Simulation summary

AgUS3 (space group Pnma)
functional: HSE
calculated band gap: 1.54 eV

FeNb2S6 (space group Cm, monoclinic)
functional: DD-RSH-CAM
calculated band gap: 1.75 eV

CoPdSe4 (space group P21/c)
functional: HSE
calculated band gap: 0.00 eV

neon (space group Im-3m, cubic), ε_biax = +3% in the (001) plane, all other strains zero
functional: HSE06+D3
calculated band gap: 14.58 eV
observed: unstrained Ne (Fm-3m): optical gap 17.59 eV (n=1 exciton in vacuum-ultraviolet absorption)

Ba3NiO4 (space group I4/mmm)
functional: HSE
calculated band gap: 3.48 eV

Er3Te2Tl (space group Immm, orthorhombic)
functional: HSE
remark: 4f levels left out
calculated band gap: 0.00 eV

Al4La3Sn2 (space group C2/m, monoclinic)
functional: r²SCAN
calculated band gap: 0.00 eV

AsLiMnO (space group Pmma, orthorhombic)
functional: r²SCAN
calculated band gap: 0.00 eV

FO3SeY (space group P2_1/m, monoclinic)
functional: r²SCAN
calculated band gap: 4.45 eV

MnNdSi (space group P4/nmm, tetragonal)
functional: r²SCAN
remark: 4f levels left out
calculated band gap: 0.00 eV

cobaltic chloride (space group P-31m, trigonal), two-dimensional crystal, 2 monolayers
functional: HSE
calculated band gap: 3.46 eV

Sr3SnO4 (space group P63mc)
functional: r²SCAN
calculated band gap: 1.66 eV

B2Co3Ta (space group P6/mmm, hexagonal)
functional: HSE12s
calculated band gap: 0.00 eV

Al4As3BSb2 (space group R3m, rhombohedral), under 0.5 GPa pressure
functional: HSE
calculated band gap: 0.00 eV

Mg3Ni2Rh (space group P4/mmm, tetragonal)
functional: HSE
calculated band gap: 0.00 eV

Cu3Sn (space group P6_3/mmc, hexagonal), under biaxial strain of +3% in the (11-20) plane
functional: LDA+SOC
calculated band gap: 0.00 eV
observed: unstrained Cu3Sn (phase not stated): band gap 0 eV (a metal, no gap)

BiSc2Se (space group R3m, rhombohedral)
functional: r²SCAN
calculated band gap: 0.00 eV

AlLuNi4 (space group F-43m, cubic)
functional: r²SCAN
calculated band gap: 0.00 eV

Li2BaSiTe4 (space group I-42m)
functional: HSE
calculated band gap: 1.36 eV

alpha-O4TeV (space group P2_1/c, monoclinic)
functional: HSE
calculated band gap: 3.41 eV

InLaY2 (space group P4/mmm, tetragonal)
functional: r²SCAN
calculated band gap: 0.00 eV

TlBi15O8F32 (space group P1)
functional: r²SCAN+rVV10
calculated band gap: 3.22 eV

zirconium(IV) molybdate (space group Pmn2_1, orthorhombic), uniaxially strained by +2% along [010]
functional: HSE
calculated band gap: 4.68 eV

HfNb2Ta2 (space group R-3m, rhombohedral), (10-10)-oriented surface, 10.9 Å thin film
functional: GGA-PBEsol
calculated band gap: 0.00 eV

C4Hf2LuSc3 (space group C2, monoclinic)
functional: r²SCAN
calculated band gap: 0.00 eV

CsPb2ScBr8 (space group P-1)
functional: r²SCAN+rVV10
calculated band gap: 3.21 eV

Hf3O12RuSr4 (space group P4/mmm, tetragonal), in the Ba4Hf3RuO12 lattice
functional: r²SCAN
calculated band gap: 0.00 eV

elemental silicon (space group Ia-3, cubic), under 6 GPa pressure
functional: GGA-PBEsol
calculated band gap: 0.00 eV
observed: Si (BC8, Ia-3) at ambient pressure: band gap 0.03 eV (direct)

HfO6Sr4 (space group R-3c, rhombohedral)
functional: HSE
calculated band gap: 5.37 eV

AuInSe2 (space group P1)
functional: DFT-LDA
calculated band gap: 1.25 eV

C3TaTi2 (space group Pnma, orthorhombic)
functional: r²SCAN
calculated band gap: 0.00 eV

BaLi2SnTe4 (space group I-42m, tetragonal)
functional: HSE
calculated band gap: 1.27 eV